First-principles data

Crystal & Space group & System & Method & Remark & Result & measured \\
\hline
SrCu2Zn & R-3m & - & DFT-r2SCAN & - & mean Bader effective charge Q$_{B}$ of Sr 1.34 e; mean Bader effective charge Q$_{B}$ of Cu -0.57 e; mean Bader effective charge Q$_{B}$ of Zn -0.20 e & - \\
Hf2NbRu3 & P4/mmm & - & DFT-r2SCAN & - & Hf 5d projected DOS at the Fermi level (states/eV per Hf atom) 0.17; Nb 4d projected DOS at the Fermi level (states/eV per Nb atom) 0.98; Ru 4d projected DOS at the Fermi level (states/eV per Ru atom) 0.63 & - \\
C$_{6}$H$_{4}$Br$_{2}$O & P2$_{1}$/c, #14 & - & r2SCAN+rVV10 & - & Br 4p orbital occupancy per atom 5.0; centroid of the occupied Br 4p PDOS (E$_{VBM}$ = 0) -2.20 eV & - \\
CuMnVS$_{4}$ & Imma, #74 & at 300 K & DFT-r2SCAN & metallic, and in good metals electrons carry most of the heat; the lattice part leaves out scattering by electrons, so may be too high & κ$_{L}$ along a 6.2 W m-1 K-1; phonon thermal conductivity along b 6.5 W m-1 K-1; κ$_{L}$ along c 7.5 W m-1 K-1 & - \\
Mn$_{2}$Au & I4/mmm, #139 & - & DFT-r2SCAN & - & largest site-resolved magnetic moment 3.99 μ_B; saturation magnetisation μ_0M_s 0.00 T; absolute spin polarisation at the Fermi level 0.00 %; ferromagnetic stabilization energy relative to the lowest competing magnetic order -394 meV per magnetic atom & ordered moment 4 μB (tetragonal I4/mmm, for Mn, neutron powder diffraction) \\
MgHgS2 & P3m1 & Mg vacancy, in the growth that favours it most & r2SCAN with HSE06 band edges & further charges may be stable & formation energy at the VBM for charge state +4 0.89 eV; formation energy at the VBM for charge state +3 0.76 eV; formation energy at the VBM for charge state +2 0.53 eV; formation energy at the VBM for charge state +1 1.62 eV; formation energy at the VBM for charge state 0 2.14 eV; formation energy at the VBM for charge state -1 2.81 eV & - \\
gallium nitride (000$\bar{1}$) contacted by scandium monogermanide & - & - & r2SCAN with HSE06 band edges & this method failed its lab check & n-type Schottky barrier height 0.90 eV; p-type Schottky barrier height 2.25 eV & - \\
Sb$_{2}$OTe$_{2}$ & C2/m, #12 & hole carriers & r2SCAN+SOC & The undoped crystal's own electrons and holes change the coefficient by 10 μV/K or more up to 10¹⁹ per cm³ at 300 K, up to 10²⁰ at 600 K and up to 10²⁰ at 900 K, and the second set's often at heavier doping and lower temperature too. Those values, of which some even have their sign reversed, hang on the gap, and on giving electrons and holes the same relaxation time. r2SCAN usually makes a gap too narrow. HSE06 gives these bands a gap of 0.35 eV & peak thermoelectric power factor per relaxation time at 300 K 18 ×10¹⁰ W/(m K² s); peak thermoelectric power factor per relaxation time at 600 K 29 ×10¹⁰ W/(m K² s); peak thermoelectric power factor per relaxation time at 900 K 29 ×10¹⁰ W/(m K² s) & - \\
SrPb$_{2}$S$_{3}$ & Immm, #71 & - & r2SCAN+rVV10 & - & principal EFG component V$_{zz}$ at the Sr site -0.46 ×10²¹ V/m²; quadrupole asymmetry parameter for strontium 0.08; abs(C$_{Q}$) for Sr 3.37 MHz; highest Sr NQR frequency 0.561 MHz; principal EFG component V$_{zz}$ at the Pb site -2.42 ×10²¹ V/m²; quadrupole asymmetry parameter for lead 0.01 & - \\
P63/mmc Ti2AlC(0001) on P63/mmc Zr2N2S(0001) & - & - & r2SCAN+rVV10 with HSE06 band edges & this method failed a lab check: a barrier's change between two metals on one substrate & n-type Schottky barrier height -0.209 eV; p-type Schottky barrier height 1.64 eV & - \\
Cs2Be3S4 & Ibam & - & DFT-r2SCAN & - & electron effective mass along b 0.46 m_0; m$_{e}$*[100] 0.46 m_0; electron effective mass along c 0.56 m_0 & - \\
Ta3B & P2/m & - & DFT-r2SCAN & - & ΔH$_{f}$ -0.44 eV/atom & - \\
Zn2MnTeO6 & C2/c & - & r2SCAN+U & - & average spin moment per Mn atom including induced moments 5 μ_B & - \\
TaO(PO4) & P4/n & electrons & HSE06+SOC & - & Seebeck coefficient at 300 K and a carrier concentration of 1e+18 cm⁻³ -631 μV/K; Seebeck coefficient at 300 K and a carrier concentration of 1e+19 cm⁻³ -434 μV/K; Seebeck coefficient at 300 K and a carrier concentration of 1e+20 cm⁻³ -251 μV/K; Seebeck coefficient at 300 K and a carrier concentration of 1e+21 cm⁻³ -124 μV/K & - \\
C7H3BrFNO3 & P21 & - & r2SCAN+SOC & - & spin splitting of the valence band 1 meV; spin splitting of the conduction band 2 meV & - \\
NaAlP$_{2}$S$_{6}$ & Fdd2, #43 & neutral interstitial sodium, 40-atom cell, from the pure elements & PET-OMat-S (machine-learned potential) & - & energy of formation -1.57 eV & - \\